First-principles data

formula	space group	method	e-ph coupling parameter λ from the r²SCAN meta-GGA	measured
hexagonal GeHfRh	P-62m, No. 189	linear response in r2SCAN	0.72	electron–phonon coupling constant 0.49 (single crystal, by McMillan's formula, McMillan formula from measured Tc and Debye temperature)
cubic AgAu4Sr	F-43m, No. 216	linear response in r2SCAN	0.41	-
rock-salt LaO	Fm-3m, No. 225	linear response in r2SCAN	1.12	electron–phonon coupling constant 0.68 (polycrystal, by McMillan's formula, McMillan equation)
NaPdH3	Pm-3m	linear response in r2SCAN	0.33	-